{"formula": "B2 TiCo", "case": "ε_biax = +3% in the (110) plane", "xc": "PBEsol+DMFT", "electronic heat capacity coefficient [mJ/(mol K²)]": 11.402}
{"formula": "WIr2Ni", "sg": "P4/mmm", "xc": "PBEsol+DMFT", "electronic heat capacity coefficient [mJ/(mol K²)]": 8.304}
{"formula": "VRu", "case": "(110) film, about 13 Å thick, with Pt for the outermost Ru", "xc": "PBEsol+DMFT", "electronic heat capacity coefficient [mJ/(mol K²)]": 6.976}
{"formula": "FeB", "sg": "Cmcm", "xc": "PBEsol+DMFT", "electronic heat capacity coefficient [mJ/(mol K²)]": 22.84, "observed": "FeB (Pnma): Sommerfeld coefficient 10.33 mJ/(mol K²)"}
{"formula": "PtNi2 (001) surface", "sg": "I41/amd", "case": "5.5 Å thick layer", "xc": "PBEsol+DMFT", "remark": "doubtful: the k-mesh, or the interpolation on it, may be too coarse", "electronic heat capacity coefficient [mJ/(mol K²)]": 56.10}
{"formula": "Co2Zn2Ga (100) surface", "sg": "P4/mbm", "case": "11.8 Å thick layer", "xc": "PBEsol+DMFT", "electronic heat capacity coefficient [mJ/(mol K²)]": 17.250}
{"formula": "HfZrFe4", "sg": "P-3m1", "xc": "PBEsol+DMFT", "electronic heat capacity coefficient [mJ/(mol K²)]": 70.62}
{"formula": "Cr4Cu2CN", "sg": "Pmm2", "case": "+0.75% uniaxial strain parallel to [001]", "xc": "PBEsol+DMFT", "remark": "doubtful: differences from other cells or methods may come from unequal k-meshes, smearings or other settings", "electronic heat capacity coefficient [mJ/(mol K²)]": 25.352}
{"formula": "RuO2", "sg": "P42/mnm", "case": "+2.25% shear strain between [100] and [001]", "xc": "PBEsol+DMFT", "electronic heat capacity coefficient [mJ/(mol K²)]": 14.094, "observed": "RuO2 (P42/mnm): Sommerfeld coefficient 5.13 mJ/(mol K²) (from 1.1 to 10 K, from the heat capacity, on a single crystal)"}
{"formula": "VNi2Zn3", "sg": "P4/mmm", "xc": "PBEsol+DMFT", "electronic heat capacity coefficient [mJ/(mol K²)]": 10.752}
{"formula": "Ni12In2AlGa", "sg": "I4/mmm", "case": "ε_biax = -0.8% in the (001) plane", "xc": "PBEsol+DMFT", "electronic heat capacity coefficient [mJ/(mol K²)]": 92.05}
{"formula": "TiFe6Ge4Si2", "sg": "P6/mmm", "case": "+1.5% uniaxial strain parallel to [1-100]", "xc": "PBEsol+DMFT", "electronic heat capacity coefficient [mJ/(mol K²)]": 144.8}
{"formula": "Ti2PtAl3", "sg": "R-3m", "xc": "PBEsol+DMFT", "electronic heat capacity coefficient [mJ/(mol K²)]": 17.028}
{"formula": "Ni6InGaN", "sg": "I-4m2", "xc": "PBEsol+DMFT", "electronic heat capacity coefficient [mJ/(mol K²)]": 12.528}
{"formula": "Sc4AgNi2Li", "sg": "R-3m", "xc": "PBEsol+DMFT", "electronic heat capacity coefficient [mJ/(mol K²)]": 14.744}
{"formula": "ZrPdAl", "sg": "Imma", "xc": "PBEsol+DMFT", "electronic heat capacity coefficient [mJ/(mol K²)]": 7.923}
{"formula": "HfNi7", "sg": "P-6m2", "xc": "PBEsol+DMFT", "electronic heat capacity coefficient [mJ/(mol K²)]": 60.264}
{"formula": "ZrVS3Se", "sg": "Pm", "xc": "PBEsol+DMFT", "electronic heat capacity coefficient [mJ/(mol K²)]": 24.624}
{"formula": "Er2CuO4", "sg": "I4/mmm", "xc": "PBEsol+DMFT", "electronic heat capacity coefficient [mJ/(mol K²)]": 3.794}
{"formula": "IrNi5", "sg": "P-62m", "case": "(10-10) surface, 3.8 Å film", "xc": "PBEsol+DMFT", "electronic heat capacity coefficient [mJ/(mol K²)]": 125.94}
{"formula": "C15 NbCo2", "case": "+1% uniaxial strain parallel to [111]", "xc": "PBEsol+DMFT", "electronic heat capacity coefficient [mJ/(mol K²)]": 14.493, "observed": "unstrained NbCo2 (MgCu2 type, Fd-3m): Sommerfeld coefficient 18.9 mJ/(mol K²)"}
{"formula": "CoAu5In2Bi2", "sg": "P3m1", "xc": "PBEsol+DMFT", "electronic heat capacity coefficient [mJ/(mol K²)]": 13.58}
{"formula": "Ni4N3", "sg": "I4/mmm", "xc": "PBEsol+DMFT", "electronic heat capacity coefficient [mJ/(mol K²)]": 14.287}
{"formula": "LaPdGe2", "sg": "Cmcm", "xc": "PBEsol+DMFT", "electronic heat capacity coefficient [mJ/(mol K²)]": 3.776}
{"formula": "CoNiPt2", "sg": "P4/mmm", "xc": "PBEsol+DMFT", "electronic heat capacity coefficient [mJ/(mol K²)]": 63.16}
{"formula": "NbWSSe3", "sg": "P3m1", "xc": "PBEsol+DMFT", "electronic heat capacity coefficient [mJ/(mol K²)]": 7.980}
{"formula": "ZrCoGa", "sg": "P-62m", "xc": "PBEsol+DMFT", "electronic heat capacity coefficient [mJ/(mol K²)]": 5.979}
{"formula": "Fe2PdMn6", "sg": "C2/m", "case": "+1.6% biaxial strain in the (001) plane", "xc": "PBEsol+DMFT", "remark": "not the ground state", "electronic heat capacity coefficient [mJ/(mol K²)]": 98.55}
{"formula": "SrAuNi4", "sg": "P-6m2", "xc": "PBEsol+DMFT", "electronic heat capacity coefficient [mJ/(mol K²)]": 75.66}
{"formula": "RuPt5", "sg": "Amm2", "xc": "PBEsol+DMFT", "electronic heat capacity coefficient [mJ/(mol K²)]": 29.706}
{"formula": "Pd3Al", "sg": "P4/mbm", "xc": "PBEsol+DMFT", "electronic heat capacity coefficient [mJ/(mol K²)]": 3.396}
{"formula": "Mn4SiGe3", "sg": "R3", "xc": "PBEsol+DMFT", "electronic heat capacity coefficient [mJ/(mol K²)]": 59.800}